DFT results

formula	space group	system	method	volume [A^3/atom]	lab value
melilite-type Ca$_2$O$_7$Si$_2$Zn	-	-	revPBE+D3	12.8	volume 12.80 Å³/atom (diffraction)
tellurium	No. 152	under an applied pressure of 2 GPa	r2SCAN+D3(BJ)	31.8	Te (P3221) at ambient pressure: volume 33.77 Å³/atom (diffraction)
GdPd2GaSi2	Cmmm	-	PET-OMat-S (machine-learned potential)	17.1	-
IrCuSi2	Pmn21	-	DFT-r2SCAN	13.8	-